PET-OMAD-S (machine-learned potential) run on ZrHfN₂O (No. 107) finished: frequency of the lowest Γ-point optical mode (negative values denote imaginary frequencies) = 171.1 cm⁻¹, isotropically averaged linear thermal expansion coefficient (TEC) at 300 K = 0.461 ×10⁻⁶ K⁻¹, overall Grueneisen parameter (T = 300 K) = 0.120, constant-pressure heat capacity (Cp) at 300 K = 94.30 J/(mol K), entropy (298.15 K) = 102.05 J/(mol K)
r2SCAN run on Mo₄WNb (No. 65) finished: ΔE_hull = 0.0 meV per atom, atomization energy per atom = 6.23 eV atom⁻¹, N(EF) = 0.46 per eV per atom, band-structure Sommerfeld coefficient γ_band = 6.54 mJ/(mol K²), volumetric mass density = 11.42 g/cm^3, heat of formation with spin-orbit effects included = -0.068 eV atom⁻¹
r2SCAN run on YScO₃ (No. 148) finished: frequency of the lowest Γ-point optical mode (negative values denote imaginary frequencies) = 168.1 cm⁻¹, isotropically averaged linear thermal expansion coefficient (TEC) at 300 K = 5.880 ×10⁻⁶ K⁻¹, overall Grueneisen parameter (T = 300 K) = 1.148, constant-pressure heat capacity (Cp) at 300 K = 99.30 J/(mol K), entropy (298.15 K) = 92.45 J/(mol K)
r2SCAN run on TiSSe (Pnma) finished: frequency of the lowest Γ-point optical mode (negative values denote imaginary frequencies) = 29.76 cm⁻¹, isotropically averaged linear thermal expansion coefficient (TEC) at 300 K = 19.39 ×10⁻⁶ K⁻¹, overall Grueneisen parameter (T = 300 K) = 0.638, constant-pressure heat capacity (Cp) at 300 K = 69.03 J/(mol K), entropy (298.15 K) = 92.73 J/(mol K)
r2SCAN run on LaCuSb2 (P4/nmm) finished: superconducting pairing gap = 0.11 meV, spread in the pairing gap Δ = 120 %, London penetration depth λL = 51 nm, superconducting coherence length = 940 nm, phonon-enhanced Sommerfeld coefficient = 5.5 mJ/(K² mol of formula units), Fermi-level density of states g(EF) summed over spin = 0.39 per eV per atom; vs observed: Sommerfeld coefficient 4.64 mJ/(mol K²) (by relaxation calorimetry, on a single crystal)
r2SCAN run on LaBN (No. 63) finished: ΔE_hull = 65 meV per atom, atomization energy per atom = 6.19 eV atom⁻¹, N(EF) = 0.27 per eV per atom, band-structure Sommerfeld coefficient γ_band = 1.92 mJ/(mol K²), volumetric mass density = 6.33 g/cm^3
r2SCAN run on Au₄Cu (No. 12) finished: ΔE_hull = 16 meV per atom, atomization energy per atom = 3.53 eV atom⁻¹, N(EF) = 0.26 per eV per atom, band-structure Sommerfeld coefficient γ_band = 3.10 mJ/(mol K²), volumetric mass density = 17.21 g/cm^3, heat of formation with spin-orbit effects included = -0.015 eV atom⁻¹
PBEsol+DMFT run on W₂GaCuO₆ (No. 146), +0.8% biaxial strain in the (0001) plane finished: electronic specific heat coefficient Cel/T = 13.78 mJ/(mol K²)
PET-OMAD-S (machine-learned potential) run on HgAg₂I₄ (No. 111) finished: frequency of the lowest Γ-point optical mode (negative values denote imaginary frequencies) = 23.29 cm⁻¹, isotropically averaged linear thermal expansion coefficient (TEC) at 300 K = 11.43 ×10⁻⁶ K⁻¹, overall Grueneisen parameter (T = 300 K) = 0.393, constant-pressure heat capacity (Cp) at 300 K = 172.90 J/(mol K), entropy (298.15 K) = 398.65 J/(mol K); vs observed: HgAg2I4 (I-4): heat capacity 47.4 cal/(mol K) (298 K)
r2SCAN+U run on Pu₂Br₄F (No. 166) finished: ΔE_hull = 23 meV per atom, N(EF) = 1.36 per eV per atom, band-structure Sommerfeld coefficient γ_band = 22.40 mJ/(mol K²), volumetric mass density = 6.74 g/cm^3, Fermi-level density of states g(EF) in the presence of SOC = 1.27 per eV per atom
r2SCAN run on VPd3Pt4 (I4/mmm) finished: ΔE_hull = 9 meV per atom, atomization energy per atom = 5.24 eV atom⁻¹, N(EF) = 1.23 per eV per atom, band-structure Sommerfeld coefficient γ_band = 23.20 mJ/(mol K²), volumetric mass density = 16.1 g/cm^3, heat of formation with spin-orbit effects included = -0.278 eV atom⁻¹
PET-OMAD-S (machine-learned potential) run on InAlPAs (R3m) finished: entropy (298.15 K) = 120.40 J/(mol K)
r2SCAN run on Sn3O4 (Pbam) finished: heat capacity at constant volume (50 K) = 35.0 J/(mol K), heat capacity at constant volume (100 K) = 70.0 J/(mol K), heat capacity at constant volume (200 K) = 119.0 J/(mol K), heat capacity at constant volume (298 K) = 143.5 J/(mol K), heat capacity at constant volume (600 K) = 165.2 J/(mol K), heat capacity at constant volume (1000 K) = 171.5 J/(mol K)
r2SCAN run on Pt₂Pd₅Mn (No. 55) finished: ΔE_hull = 11 meV per atom, atomization energy per atom = 4.61 eV atom⁻¹, N(EF) = 1.23 per eV per atom, band-structure Sommerfeld coefficient γ_band = 23.20 mJ/(mol K²), volumetric mass density = 13.58 g/cm^3, heat of formation with spin-orbit effects included = -0.228 eV atom⁻¹
r2SCAN+rVV10 run on SnCa₂SrSe₄ (No. 10) finished: heat capacity at constant volume (50 K) = 82.4 J/(mol K), heat capacity at constant volume (100 K) = 150.4 J/(mol K), heat capacity at constant volume (200 K) = 184.8 J/(mol K), heat capacity at constant volume (298 K) = 192.8 J/(mol K), heat capacity at constant volume (600 K) = 197.6 J/(mol K), heat capacity at constant volume (1000 K) = 199.2 J/(mol K)
r2SCAN, quasi-harmonic to first order, at constant pressure, with the electrons' part, if any run on Co₂ZnO₄ (No. 10) finished: heat capacity at constant pressure at 300 K (r2SCAN) = 128.1 J/(mol K)